| Element | Electron affinity (eV) |
|---|---|
| fluorine | 3.40 |
| tungsten | 0.82 |
| cobalt | 0.66 |
| sodium | 0.55 |